formula & symmetry & system & measured & theory & remark & result \\
\hline
S$_{2}$SeZn$_{3}$ & I$\bar{4}$m2 & - & - & GGA-PBEsol & - & harmonic average of the effective mass of holes over crystal directions 0.320 m0 \\
InAlO$_{3}$ (indium aluminum oxide) & R3m & (11$\bar{2}$0) slab, 6.5 Å thick & - & r2SCAN meta-GGA & - & surface electron affinity 4.53 eV \\
NiRuP (nickel ruthenium phosphide) & Pnma & - & - & r2SCAN meta-GGA & - & mass density 9.05 g/cm^3; cohesion energy 5.30 eV atom⁻¹; density of states at the Fermi level 0.82 per eV per atom \\
Fe$_{3}$Rh$_{2}$Ga intermetallic & P$\bar{3}$m1 & - & - & r2SCAN+rVV10 & - & current spin polarization 71 %; rms electron velocity at the Fermi level 5.55 10⁵ m/s; minimum plasma energy ħω_p over all directions 4.07 eV; resistivity × mean free path (ρλ) 18.0 10⁻¹⁶ Ω m²; best-axis resistivity scaling figure of merit ρ$_{0}$ × λ 17.4 10⁻¹⁶ Ω m²; resistivity times electron mean free path along the axis where the product is largest 19.2 10⁻¹⁶ Ω m² \\
Hf$_{2}$Fe intermetallic & Fd$\bar{3}$m & - & - & r2SCAN meta-GGA & - & net spin moment 0.00 μ_B/atom \\
zinc-blende GaN & - & pressurized to 6 GPa & GaN (zincblende, F-43m) at ambient pressure: static permittivity = 9.3 & GGA-PBEsol & - & ε(0) 10.0 \\
Pt$_{2}$ZnAg intermetallic & P4/mmm & - & - & MACE-MPA-0 (machine-learned potential) & - & G$_{VRH}$ 54.99 GPa; Hill-averaged Young's modulus 147.3 GPa; single-crystal elastic constant C11 204.7 GPa; single-crystal elastic constant C12 130.9 GPa; single-crystal elastic constant C13 129.3 GPa; single-crystal elastic constant C33 188.7 GPa \\
SnSi$_{7}$ (tin silicide) & Pm & neutral vacancy on the silicon sublattice ($\mathrm{V_{Si}}$) (site 6 of 14), Sn-rich environment, 32 atoms per supercell & - & revPBE & doubtful: it includes the strain energy of another functional's geometry & E$_{f}$ 1.78 eV \\
EuO$_{4}$SiSr & Cmcm & - & - & r2SCAN+U, with Eu²⁺ and U = 5 eV & - & lowest empty 4f level in r2SCAN+U 12.0 eV; uppermost filled 4f level position calculated with r2SCAN + Hubbard U 1.5 eV \\
Ag$_{2}$PS$_{3}$ & P$\bar{1}$ & - & - & r2SCAN+D4 & - & formation energy with respect to competing phases 23 meV/atom \\
I$_{4}$La$_{2}$Te & C2/m & - & - & HSE06 hybrid DFT & - & calculated band-gap energy 1.70 eV \\
alpha-CsFO$_{2}$S & Pnma & - & - & r2SCAN meta-GGA & - & mass density 3.40 g/cm^3; formation energy with respect to competing phases 53 meV/atom; cohesion energy 3.96 eV atom⁻¹ \\
Mg$_{4}$Tl$_{3}$Ag intermetallic & Im$\bar{3}$m & - & - & GGA-PBEsol & - & DOS within ~0.4 eV of E$_{F}$ 0.350 states/eV per atom; G$_{VRH}$ 7.16 GPa; Hill-averaged Young's modulus 20.42 GPa; frequency of the highest optical mode at Γ in the computed cell 213.9 cm⁻¹; ΔH$_{mix}$ relative to MgTl (Pm$\bar{3}$m) and MgAg (Pm$\bar{3}$m) 46.38 meV/atom; Poisson's ratio ν$_{H}$ in the Hill approximation 0.426 \\
orthorhombic HCN & Imm2 & - & HCN (Imm2): highest zone-centre phonon = 3136 cm⁻¹ (film, 120 K, infrared transmission) & r2SCAN meta-GGA & without LO-TO splitting & highest-frequency Γ mode without LO–TO splitting 3202 cm⁻¹ \\
W$_{7}$Nb intermetallic & Pm$\bar{3}$ & - & - & GGA-PBEsol & - & mass density 17.71 g/cm^3; mean nearest-neighbor separation 2.597 Å; unit cell dimension a 5.058 Å; mean Nb-site bond distance (CN = 12) 2.829 Å \\
LuTi3N4 & Pm-3m & - & - & PET-OMAD-S (machine-learned potential) & - & bulk modulus K 240 GPa \\